First-principles data

With r²SCAN, we obtain for tetragonal Cu4ScY5 in P4/mmm an energy above hull of 43 meV/atom, a cohesive energy of 4.18 eV/atom, a states at Fermi level of 0.64 per eV per atom, an unenhanced Sommerfeld coefficient of 15.1 mJ/(mol K²) and a density of 5.47 g/cm³.

Calculations on monoclinic VSeCl in C2/m with PBEsol+DMFT yield an electronic heat capacity coefficient γ of 17.268 mJ/(mol K²).

With r²SCAN, we obtain for cubic Ta3TiC4 in Pm-3m a vibrational entropy (50 K) of 8.8 J/(mol K), a vibrational entropy (100 K) of 40.0 J/(mol K), a vibrational entropy (200 K) of 100.0 J/(mol K), a vibrational entropy (298 K) of 151.2 J/(mol K), a vibrational entropy (600 K) of 267.2 J/(mol K) and a vibrational entropy (1000 K) of 364.0 J/(mol K).

With r²SCAN, we obtain for tetragonal Ga5RhU in P4/mmm an energy above hull of 0.0 meV/atom, a cohesive energy of 4.13 eV/atom, a states at Fermi level of 0.38 per eV per atom, an unenhanced Sommerfeld coefficient of 6.30 mJ/(mol K²), a density of 9.05 g/cm³ and a formation energy with spin-orbit coupling of -0.543 eV/atom.

With r²SCAN, we obtain for Mg3IrAl3Ge2 in P-62m an energy above hull of 70 meV/atom, a cohesive energy of 3.86 eV/atom, a states at Fermi level of 0.43 per eV per atom, an unenhanced Sommerfeld coefficient of 9.09 mJ/(mol K²), a density of 5.21 g/cm³ and a formation energy with spin-orbit coupling of -0.430 eV/atom.

With r²SCAN, we obtain for tetragonal Ga3Ni4Ca2Ge in P-4m2 an energy above hull of 59 meV/atom, a cohesive energy of 3.97 eV/atom, a states at Fermi level of 0.57 per eV per atom, an unenhanced Sommerfeld coefficient of 13.4 mJ/(mol K²) and a density of 6.06 g/cm³.

With PBEsol+DMFT, we obtain for tetragonal Mn2Cr2V7Ta in I4mm an electronic heat capacity coefficient γ of 29.74 mJ/(mol K²).

With r²SCAN, we obtain for Mg3Ag12Ga in P4/mmm an energy above hull of 12 meV/atom, a cohesive energy of 2.74 eV/atom, a states at Fermi level of 0.27 per eV per atom, an unenhanced Sommerfeld coefficient of 10.4 mJ/(mol K²) and a density of 8.61 g/cm³.

Calculations on orthorhombic Ga3Zn2Ca in Immm with r²SCAN yield an energy above hull of 128 meV/atom, a cohesive energy of 2.50 eV/atom, a states at Fermi level of 0.34 per eV per atom, an unenhanced Sommerfeld coefficient of 4.80 mJ/(mol K²) and a density of 5.64 g/cm³.

With r²SCAN, we obtain for Cu2AsSeS2 in Cmc21 an energy above hull of 78 meV/atom, a cohesive energy of 3.38 eV/atom, a states at Fermi level of 0.56 per eV per atom, an unenhanced Sommerfeld coefficient of 7.92 mJ/(mol K²) and a density of 4.68 g/cm³.

With r²SCAN, we obtain for monoclinic Au2RuLa6 in P21/c an energy above hull of 41 meV/atom, a cohesive energy of 4.59 eV/atom, a states at Fermi level of 0.99 per eV per atom, an unenhanced Sommerfeld coefficient of 21.06 mJ/(mol K²), a density of 7.59 g/cm³ and a formation energy with spin-orbit coupling of -0.523 eV/atom.

With GGA-PBEsol, we obtain for pilsenite (Bi4Te3) in R-3m a lowest optical phonon at the zone centre (negative if imaginary) of 28.94 cm⁻¹, a mean linear thermal expansion coefficient at 300 K of 13.23 10⁻⁶/K, a mean Grüneisen parameter at 300 K of 1.319, a heat capacity at constant pressure at 300 K of 175.00 J/(mol K) and an entropy at 298.15 K of 364.35 J/(mol K). In experiments on it, the standard entropy is 385.2 J/(mol K) (powder, 298 K, EMF of concentration cells).

With r²SCAN, we obtain for tetragonal NiCoY2B2N2 in P-4m2 an energy above hull of 0.0 meV/atom, a cohesive energy of 6.13 eV/atom, a states at Fermi level of 0.38 per eV per atom, an unenhanced Sommerfeld coefficient of 7.12 mJ/(mol K²) and a density of 6.37 g/cm³.

Calculations on orthorhombic VYS3 in Pnma with r²SCAN yield a vibrational entropy (50 K) of 10.5 J/(mol K), a vibrational entropy (100 K) of 39.0 J/(mol K), a vibrational entropy (200 K) of 97.0 J/(mol K), a vibrational entropy (298 K) of 140.0 J/(mol K), a vibrational entropy (600 K) of 222.5 J/(mol K) and a vibrational entropy (1000 K) of 285.5 J/(mol K).

Calculations on tetragonal Al3AgAs2Te2 in P-4m2 with r2SCAN, harmonic yield a ratio of the lowest phonon gap's upper edge to its lower (1 if there is no gap) by r2SCAN of 1.45, a zero-point energy by r2SCAN of 35.0 meV per atom and a vibrational entropy at 298 K by r2SCAN of 274.4 J/(mol K).

With r²SCAN, we obtain for orthorhombic AlGa2Y in Cmcm an energy above hull of 77 meV/atom, a cohesive energy of 3.85 eV/atom, a states at Fermi level of 0.22 per eV per atom, an unenhanced Sommerfeld coefficient of 2.08 mJ/(mol K²) and a density of 5.50 g/cm³.

Calculations on monoclinic Ru2NbZrSi2 in Pm with r²SCAN yield an energy above hull of 26 meV/atom, a cohesive energy of 6.51 eV/atom, a states at Fermi level of 0.54 per eV per atom, an unenhanced Sommerfeld coefficient of 7.68 mJ/(mol K²) and a density of 8.02 g/cm³.

With r²SCAN, we obtain for tetragonal IrRh4Ta5 in P4/mmm an energy above hull of 64 meV/atom, a cohesive energy of 7.40 eV/atom, a states at Fermi level of 0.70 per eV per atom, an unenhanced Sommerfeld coefficient of 16.4 mJ/(mol K²), a density of 16 g/cm³ and a formation energy with spin-orbit coupling of -0.534 eV/atom.

With r²SCAN, we obtain for tetragonal GaNi4Ca2Si3 in P-4m2 an energy above hull of 30 meV/atom, a cohesive energy of 4.55 eV/atom, a states at Fermi level of 0.57 per eV per atom, an unenhanced Sommerfeld coefficient of 13.5 mJ/(mol K²) and a density of 5.10 g/cm³.

With r²SCAN, we obtain for hexagonal Ru2B3 in P63/mmc an energy above hull of 0.0 meV/atom, a cohesive energy of 6.59 eV/atom, a states at Fermi level of 0.19 per eV per atom, an unenhanced Sommerfeld coefficient of 2.25 mJ/(mol K²) and a density of 8.33 g/cm³. As measured, it has a density of 8.32 g/cm³ (hexagonal, theoretical density).

Calculations on tetragonal cobalt digermanide (CoGe2) in I4/mcm with PBEsol+DMFT at 600 K with a fixed double counting yield a magnetic ions' share of the states at the poorer edge of the gap by DMFT, taken as 0 if there is no gap or a wide band sets it of 0.00 % and an electronic heat capacity coefficient by DMFT of 4.08 mJ/(mol K²).

Calculations on orthorhombic Cu3PtSr2 in Pmm2 with r²SCAN yield an energy above hull of 60 meV/atom, a cohesive energy of 3.80 eV/atom, a states at Fermi level of 0.35 per eV per atom, an unenhanced Sommerfeld coefficient of 4.98 mJ/(mol K²), a density of 7.00 g/cm³ and a formation energy with spin-orbit coupling of -0.286 eV/atom.

With r2SCAN+rVV10, we obtain for amorphous zirconium lanthanum oxide (La/(Zr+La) = 0.09) (remark: a learned potential made the glass) a vibrational entropy at 300 K of 2.31 k_B per atom and a zero-point energy of 66.7 meV/atom.

With r²SCAN, we obtain for Cu6Sn5 with Bi on 4 of 10 Sn sites (remark: it fails the test of stability) a volume change on forming from the elements of -8.39 %, a heat of formation of 0.0496 eV/atom and an energy above competing phases of 0.0779 eV/atom.

With r²SCAN, we obtain for tetragonal PdIrFe in P4/nmm an energy above hull of 61 meV/atom, a cohesive energy of 5.40 eV/atom, a states at Fermi level of 0.75 per eV per atom, an unenhanced Sommerfeld coefficient of 5.28 mJ/(mol K²), a density of 14.14 g/cm³ and a formation energy with spin-orbit coupling of -0.105 eV/atom.

With r2SCAN, harmonic, at constant volume, we obtain for tetragonal SnGaNaS4 in I-4 a harmonic heat capacity at 298 K by r2SCAN of 158.2 J/(mol K).

With r²SCAN, we obtain for triclinic Sn3Ga3Mg8 in P-1 an energy above hull of 161 meV/atom, a cohesive energy of 2.35 eV/atom, a states at Fermi level of 0.37 per eV per atom, an unenhanced Sommerfeld coefficient of 12.2 mJ/(mol K²), a density of 4.21 g/cm³ and a formation energy with spin-orbit coupling of -0.063 eV/atom.

With r²SCAN, we obtain for rhombohedral In2Au2Pd3 in R-3m an energy above hull of 67 meV/atom, a cohesive energy of 3.80 eV/atom, a states at Fermi level of 0.31 per eV per atom, an unenhanced Sommerfeld coefficient of 5.18 mJ/(mol K²), a density of 12.79 g/cm³ and a formation energy with spin-orbit coupling of -0.382 eV/atom.

Calculations on a cubic VTa3(110) slab in Fm-3m (film 6.8 angstroms in thickness) with PBEsol+DMFT yield an electronic heat capacity coefficient γ of 14.744 mJ/(mol K²).

Calculations on Ru3Cu in Pmmm with PBEsol+DMFT yield an electronic heat capacity coefficient γ of 13.392 mJ/(mol K²).

With r2SCAN+U, we obtain for triclinic CoAg6F12 in P-1 a vibrational entropy (50 K) of 91 J/(mol K), a vibrational entropy (100 K) of 239 J/(mol K), a vibrational entropy (200 K) of 477 J/(mol K), a vibrational entropy (298 K) of 642 J/(mol K), a vibrational entropy (600 K) of 958 J/(mol K) and a vibrational entropy (1000 K) of 1197 J/(mol K).

With r2SCAN+rVV10, we obtain for an amorphous solid of 7.1% H, 92.9% Si by atoms, at 2.4 g/cm³ (remark: a learned potential made the glass) a vibrational entropy at 300 K of 2.38 k_B per atom and a zero-point energy of 69.6 meV/atom.